Simulation summary

* infinite-layer FeSrO2: r2SCAN antiferromagnetic transition temperature 430 K, magnetic ordering temperature in the mean-field approximation 614 K, paramagnetic Curie–Weiss temperature -498 K, spin wave (SW) bandwidth WSW 85 meV, highest magnon speed 33 km/s, minimum spin-wave velocity 15 km/s; vs measured: Néel temperature 473 K (by neutron diffraction and Mössbauer spectroscopy, on a powder)
* TiInSbO6 in P-31c: r2SCAN shifted to the HSE06 gap direct absorption onset at α = 1 μm⁻¹ 4.50 eV, calculated offset of the absorption onset above the band gap 0.22 eV, direct absorption onset at α = 10 μm⁻¹ 4.67 eV, 589 nm absorption coefficient due to k-conserving transitions 0.00 per μm, ideal solar conversion efficiency of a 0.5 micron thick PV cell without phonon-assisted absorption 0.0 %
* cubic Cu3NbS4 (100) grown on cubic NaCl (100): r2SCAN+rVV10 minimum interfacial distance 2.40 Å
* Ti2NH in P3m1: r2SCAN colour parameter L* 79, CIELAB a* 1, b* 3, CIELAB chroma C* 3
* Pd3SbP in P2_1/c: r2SCAN electron occupation of the 4d subshell per palladium atom 9.3, barycentre of the filled part of the Pd 4d band referenced to the Fermi energy -3.58 eV, electron occupation of the 5s subshell per antimony atom 1.7, barycentre of the filled part of the Sb 5s band referenced to the Fermi energy -9.68 eV, electron occupation of the 5p subshell per antimony atom 3.3, barycentre of the filled part of the Sb 5p band referenced to the Fermi energy -3.96 eV
* WAl in Cmcm: HSE06 V/N 15.1 Å³ per atom
* In3Au4Si in Pmm2: r2SCAN colour parameter L* 91, CIELAB a* 0.00, b* 1, CIELAB chroma C* 1
* V2GaC in P63/mmc, +0.5% uniaxial strain along [1-100]: r2SCAN D(E) averaged from about 0.2 eV below to about 0.2 eV above EF 0.564 states/eV per atom, E_strained − E_unstrained 0.271 meV atom⁻¹, applied uniaxial stress (σ > 0 for tension) 1.475 GPa
* AuPdSr6 in R-3: r2SCAN net magnetic moment μ 0.04 Bohr magnetons per atom
* Rh4Sr2SbAs3 in P-4m2, 121Sb Mössbauer spectrum: r2SCAN isomer shift (IS) at the Sb site relative to InSb 0.95 mm/s, Sb quadrupole coupling constant 9.57 mm/s, zz component of the Sb electric-field-gradient tensor in its principal axis system -21.8 ×10²¹ V/m², η of the EFG at Sb 0.00
* AgYCaSe3 in P2_1/m: r2SCAN+rVV10 average net Bader charge per Ag atom 0.10 e, average net Bader charge per Ca atom 1.53 e, average net Bader charge per Y atom 1.95 e, average net Bader charge per Se atom -1.19 e
* HfCa4N4 in P-1: r2SCAN frequency of the highest polar LO mode 710 cm⁻¹
* LaRbSiS4 in Pnma: HSE06 high-frequency dielectric constant 4.21, refractive index (RI) 2.05, refractive index anisotropy (Δn) 0.217, below-gap reflectance 0.119, electronic polarisability 22.8 Å³ per formula unit
* TlZnSr4 in P4/mmm: r2SCAN lowest ω_opt(Γ) (< 0 if imaginary) 30.86 cm⁻¹
* SnCoLa4 in C2/m: r2SCAN zz component of the Co electric-field-gradient tensor in its principal axis system -11.0 ×10²¹ V/m², η of the EFG at Co 0.25, magnitude of CQ(Co) 112 MHz, maximum cobalt nuclear quadrupole resonance (NQR) frequency 23.9 MHz, zz component of the Sn electric-field-gradient tensor in its principal axis system 3.94 ×10²¹ V/m², η of the EFG at Sn 0.26
* Au4SrCa in C2/m: LDA calculated band gap 0.00 eV
* HfBa2Se2S2 in I4/mmm, electron carriers: r2SCAN + spin-orbit coupling (remark: The undoped crystal's own electrons and holes change the coefficient by 10 μV/K or more up to 10¹⁸ per cm³ at 900 K, and the second set's often at heavier doping and lower temperature too. Those values hang on the gap, and on giving electrons and holes the same relaxation time. r2SCAN usually makes a gap too narrow. HSE06 gives these bands a gap of 1.27 eV) Seebeck coefficient (1e+18 cm⁻³ doping, 900 K) -466 μV K⁻¹, Seebeck coefficient (1e+19 cm⁻³ doping, 900 K) -344 μV K⁻¹, Seebeck coefficient (1e+20 cm⁻³ doping, 900 K) -150 μV K⁻¹
* Fe6CuBa7F34 in C2/m: r2SCAN+U depth of the opposite-spin VBM below the overall VBM 0.53 eV, conduction band edge splitting ΔEc between spin channels 0.25 eV
* Ru2SbAs3 in Pm, p-type conduction: r2SCAN + spin-orbit coupling (remark: The undoped crystal's own electrons and holes change the coefficient by 10 μV/K or more up to 10¹⁹ per cm³ at 600 K and up to 10²⁰ at 900 K, and the second set's often at heavier doping and lower temperature too. Those values hang on the gap, and on giving electrons and holes the same relaxation time. r2SCAN usually makes a gap too narrow. HSE06 gives these bands a gap of 0.64 eV) Seebeck coefficient (1e+18 cm⁻³ doping, 600 K) 108 μV K⁻¹, Seebeck coefficient (1e+19 cm⁻³ doping, 600 K) 301 μV K⁻¹, Seebeck coefficient (1e+20 cm⁻³ doping, 600 K) 273 μV K⁻¹, Seebeck coefficient (1e+21 cm⁻³ doping, 600 K) 120 μV K⁻¹
* rhombohedral GeTe, Na interstitial (Na_i), in the growth regime where the defect forms most readily: r2SCAN+rVV10 with HSE06 band edges defect formation energy E^f for a mid-gap Fermi level 2.13 eV
* C8H10N4NiO6S2 in P-1: r2SCAN+rVV10 net magnetic moment μ 0.06 Bohr magnetons per atom
* MgBF5 in C2/c, p-type conduction: r2SCAN + spin-orbit coupling (remark: The holes are so heavy that they may hop rather than move in bands, which the calculation assumes) Seebeck coefficient (1e+18 cm⁻³ doping, 900 K) 912 μV K⁻¹, Seebeck coefficient (1e+19 cm⁻³ doping, 900 K) 714 μV K⁻¹, Seebeck coefficient (1e+20 cm⁻³ doping, 900 K) 515 μV K⁻¹, Seebeck coefficient (1e+21 cm⁻³ doping, 900 K) 316 μV K⁻¹
* C11H9N3O2S in P2_1: r2SCAN+rVV10 shifted to the HSE06 gap calculated offset of the absorption onset above the band gap 0.18 eV, ideal solar conversion efficiency of a 0.5 micron thick PV cell without phonon-assisted absorption 10.8 %
* CTe2 in Pbcn, +1.6% equibiaxial strain in (001), other strain components zero: HSE06+D3 calculated minimum direct energy gap 1.718 eV, hole effective mass (harmonic mean over directions) 0.543 mₑ, E_strained − E_unstrained 0.432 meV atom⁻¹, average in-plane normal stress (+ tensile, − compressive) 0.125 GPa